Ba3ZnS4 (space group R-3c) | AM05 | mean electron effective mass 0.78 electron masses
triiron tetraselenide (Fe3Se4) (space group P-1) | r²SCAN | states at the Fermi level per eV per atom of its element (Fe 3d) 0.35 | states at the Fermi level per eV per atom of its element (Se 4p) 0.26
NbV2Zn3 (space group C2/m) | LDA | density of states within about 0.2 eV of the Fermi level 0.802 states/eV per atom
La2RuRh4B4 (space group Fmmm) | r²SCAN (remark: metallic, and in good metals electrons carry most of the heat) | bulk over shear modulus 1.97 | longitudinal sound speed 6.01 km/s | transverse sound speed 3.31 km/s | mean sound speed 3.69 km/s | Debye temperature 453 K | minimum lattice thermal conductivity 1.2 W/(m K)
La3CrSe6 (space group Pnnm) | HSE06 | calculated least direct gap 0.78 eV
La3Cu2Au (space group P-3m1) | r²SCAN | plasma frequency 4.91 eV | rms Fermi velocity 5.71 ×10⁵ m/s | resistivity times mean free path 11.9 ×10⁻¹⁶ Ω m² | lowest plasma frequency 4.87 eV | highest plasma frequency 4.99 eV | resistivity times mean free path along best axis 11.7 ×10⁻¹⁶ Ω m²
MnCo2 (space group Fd-3m) | r²SCAN | field gradient Vzz (Mn) 0.00 ×10²¹ V/m² | field gradient Vzz (Co) -2.04 ×10²¹ V/m² | field gradient's asymmetry (Co) 0.00 | quadrupole coupling size (Co) 20.7 MHz | highest NQR line (Co) 4.44 MHz
wurtzite aluminium nitride, Au(Al) | r2SCAN with HSE06 band edges | zero phonon line (hole capture at charge -2) 2.99 eV | relaxation energy (hole capture at charge -2) 0.55 eV | mean phonon energy (hole capture at charge -2) 70 meV | classical barrier to nonradiative capture (hole capture at charge -2) 2.70 eV | emission peak if radiative (hole capture at charge -2) 2.44 eV | emission width at 300 K (hole capture at charge -2) 0.49 eV
Na4ThW4O16 (space group I41/a) | r²SCAN | calculated least direct gap 5.12 eV | calculated band gap with spin-orbit coupling 5.05 eV
CoFe7 (space group Fm-3m), in the CoCu7 lattice | rVV10 | net magnetic moment 2.45 μB per atom
TlHg2InF8 (space group P-1) | r²SCAN | electron density of states mass 3.7 m_e | effective density of conduction states at 300 K 1.8e+20 per cm³ | distance to the next conduction band 0.84 eV | hole mass 2.6 m_e | hole density of states mass 6.6 m_e | effective density of valence states at 300 K 4.3e+20 per cm³
Sr3MoO6 (space group R-3), (12-32)-oriented surface | r²SCAN | surface energy 0.88 J/m²
ScAgGa6 (space group Cmmm) | r²SCAN | mean Bader charge (Sc) 1.44 e | mean Bader charge (Ag) -0.43 e | mean Bader charge (Ga) -0.17 e
CsScHf3Zr8N16 (space group R3m) | r²SCAN | formation energy -1.72 eV per atom
fcc praseodymium | r2SCAN+rVV10 (remark: 4f moments left out) | net magnetic moment 0.00 μB per atom
plumbous oxide (PbO) (space group I4/m), under +1.2% shear between [100] and [001] | TASK | calculated smallest direct gap 3.010 eV [experiment: unstrained PbO (P4/nmm): smallest direct gap 2.84 eV (300 K, optical absorption)]